Simulation summary

CdSSeZn (space group #160) / r2SCAN+rVV10 / calculated band gap E_g: 1.1 eV; vs observed: Cd0.5Zn0.5S0.5Se0.5 (wurtzite, P63mc): band gap 2.45 eV (film, 300 K, optical transmission)
SrSn2Cl6 (space group P3) / DFT-HSE06 / calculated band gap E_g: 3.7 eV
TaSiAs (space group P4/nmm) / DFT-r2SCAN / calculated band gap E_g: 0.0 eV
InAl2P2Sb (space group P3m1) / revTPSS / calculated band gap E_g: 0.0 eV